Formula & Symmetry & System & experiment & Method & Remark & Result \\
\hline
SrAuP & P$\bar{6}$m2 & - & - & r2SCAN meta-GGA & - & lowest zone-centre optic mode frequency (negative when imaginary) 47.34 cm^-1 \\
AgC$_2$O$_2$ & P2$_1$/c & - & - & r2SCAN + SOC & - & VB spin splitting 0.00 meV; valence-band linear Rashba/Dresselhaus spin-splitting coefficient 0.00 eV Å; spin-splitting energy ΔE (CB) 0.00 meV; CB spin-splitting coefficient α 0.00 eV Å \\
RaBi$_2$O$_6$ & P$\bar{3}$1m & - & - & DFT (PBEsol) & - & Debye temperature derived from elastic moduli 251.3 K \\
CaSb$_2$F$_{12}$ & C2 & - & - & r2SCAN+rVV10 and r2SCAN & signs depend on the cell's orientation & piezoelectric charge coefficient d34 -1.8 pC/N; piezoelectric charge coefficient d36 0.2 pC/N \\
Ca$_3$Al$_2$As$_4$ & C2/c & under biaxial strain of +1.2% in the (010) plane & - & DFT (PBEsol) & without LO-TO splitting & top zone-centre optical mode 358 cm^-1 \\
SiC & P4$_2$/mnm & uniaxial [100] strain of -3% & unstrained SiC (phase not stated): band gap 3.0 eV (indirect, at low temperature) & TASK & - & theoretical band gap 2.84 eV \\
La$_2$YCu$_2$ & P4/mbm & - & - & r2SCAN meta-GGA & - & R(450 nm) 50 %; R(550 nm) 57 %; R(633 nm) 62 %; R(650 nm) 65 % \\
Ba$_4$SbTe$_2$Cl(100) surface & I4/mmm & film 3.4 angstroms in thickness & - & HSE06 hybrid DFT & - & γ$_{surf}$ 0.34 J/m2 \\
AlB2-type YSi$_2$(10$\bar{1}$1) on a hexagonal CaP(10$\bar{1}$0) substrate & - & - & - & r2SCAN+rVV10 & - & shortest nearest-neighbour distance across the interface 2.35 Å; interfacial dipole energy 1.45 eV \\
Li$_3$Sr$_2$NbN$_4$ & Pnnm & - & - & r2SCAN meta-GGA & - & high-frequency dielectric constant ε$_∞$ 5.23; ionic part of the relative permittivity 11.3; index of refraction 2.29; double refraction 0.062; sub-bandgap reflectance 0.153; α$_e$ 19.0 Å³ per formula unit \\
Ta$_2$IrPd & P4/mmm & - & - & r2SCAN meta-GGA & - & minimum Ta–Ir interatomic distance 2.78 Å; d$_{NN}$(Pd–Pd) 2.83 Å \\
BaGe$_2$ & Pnma & - & - & r2SCAN meta-GGA & - & n-type DOS effective mass 0.96 m_0; effective density of states in the conduction band at 300 K 2.4e+19 cm⁻³; energy difference between the first and second conduction bands 0.00 eV; hole effective mass m$_h$* 0.53 m_0; hole DOS mass m$_{dh}$ 0.83 m_0; valence band effective density of states N$_v$ at 300 K 1.9e+19 cm⁻³ \\
CdPb$_3$S$_3$Se & R3m & lattice parameters set to MgPb$_3$S$_3$Se values & - & PET-MAD-S 1.6 (machine-learned potential) & - & lowest zone-centre optic mode frequency (negative when imaginary) 38.81 cm^-1 \\
Sc$_3$RhCu$_2$(10$\bar{1}$0) surface & P$\bar{3}$m1 & film 11.8 angstroms in thickness & - & vdW-DF3-opt2 & doubtful: it includes the strain energy of another functional's geometry & γ$_{surf}$ 1.73 J/m2 \\
GaAlSb2 & I-42d & - & - & r2SCAN+rVV10 & - & shear modulus μ 33.5 GPa; modulus of elasticity in tension 83.9 GPa; Poisson's ratio 0.25; calculated density 4.90 g/cc; bulk modulus 56.8 GPa; elastic anisotropy index Aᵁ 0.46 \\
Y$_4$Al$_2$O & I4/mmm & - & - & r2SCAN meta-GGA & - & unscreened Drude ħω_p 1.62 eV; smallest principal Drude plasma energy ħω_p 1.50 eV; lowest plasmon frequency 12.34 eV; plasmonic quality factor −ε$_1$/ε$_2$ at 633 nm 0.22; solar energy absorption of an opaque layer 47 %; VLT (10 nm film) 35 % \\
Sr6MgCu2 & Immm & - & - & r2SCAN meta-GGA & - & number of electrons per f.u. not assigned to any atom 0.15 \\
Sr$_2$PdO$_3$ & Immm & - & - & r2SCAN meta-GGA & - & elastic constant C$_{11}$ 149 GPa; elastic constant C$_{12}$ 44.0 GPa; elastic constant C$_{13}$ 56.1 GPa; elastic constant C$_{22}$ 305 GPa; elastic constant C$_{23}$ 59.5 GPa; elastic constant C$_{33}$ 262 GPa \\
Li$_2$W$_2$O$_7$ & P$\bar{1}$ & - & band gap 4.03 eV (powder, UV-Vis diffuse reflectance) & HSE06 hybrid DFT & - & theoretical band gap 5.13 eV \\
Ag$_2$GeSe$_2$S & Cmc2$_1$ & holes in the valence band & - & HSE06 + SOC & - & 300 K Seebeck coefficient when doped to 1e+18 carriers per cubic centimeter 517 μV/K; 300 K Seebeck coefficient when doped to 1e+19 carriers per cubic centimeter 320 μV/K; 300 K Seebeck coefficient when doped to 1e+20 carriers per cubic centimeter 138 μV/K; 300 K Seebeck coefficient when doped to 1e+21 carriers per cubic centimeter 48 μV/K \\
PdAgAuSe & Amm2 & superlattice with 1/1 periodicity & - & TPSS & doubtful: it includes the strain energy of another functional's geometry & formation energy -0.02 eV per atom \\
CuZn$_{11}$Ga$_{17}$ & Cm & - & - & r2SCAN meta-GGA & - & volume per atom 16.7 Å3/atom \\
CuHfO$_3$ & P$\bar{1}$ & - & - & r2SCAN meta-GGA & - & volume per atom 12.9 Å3/atom \\
PrBr$_3$ & P6$_3$/m & - & - & r2SCAN+rVV10 & - & Pugh's ratio B/G 1.98; v$_l$ 3.36 km s⁻¹; S-wave velocity V$_S$ 1.85 km s⁻¹; Debye sound velocity v$_D$ 2.06 km s⁻¹; θ$_{Debye}$ 197 K; glass limit of κ$_{lat}$ 0.40 W/(m·K) \\
CsMgZn3As3 & Pmm2 & - & - & HSE06 hybrid DFT & - & theoretical direct band gap 0.964 eV \\
Au$_5$GaSn$_4$ & P1 & - & - & r2SCAN meta-GGA & - & formation energy -0.09 eV per atom \\
Mg$_2$Pd$_3$Au$_3$ & Pmmm & - & - & r2SCAN meta-GGA & - & L* (CIELAB colour) 83; redness (a*) 0.00; yellowness (b*) 3; CIELAB chroma C* 3 \\
EuNiN & P42/mmc & - & - & r2SCAN meta-GGA & - & K$_0$ 117 GPa \\
Mn$_2$Ni$_5$Sn & Pbam & - & - & r2SCAN meta-GGA & - & net magnetic moment μ 1.29 μB/atom \\
orthorhombic In$_4$Te$_3$(010) with a cubic GaN(110) overlayer & - & - & - & r2SCAN+rVV10 with HSE06 band edges & - & valence band lineup (GaN measured from In$_4$Te$_3$) -1.54 eV; conduction band lineup (GaN measured from In$_4$Te$_3$) 1.00 eV \\
CaIn$_2$Se$_4$(011) surface & Cccm & - & - & r2SCAN+rVV10 & - & γ$_{surf}$ 0.30 J/m2 \\
SrLa$_4$Co$_2$ & P$\bar{1}$ & - & - & r2SCAN meta-GGA & - & calculated density 5.25 g/cc \\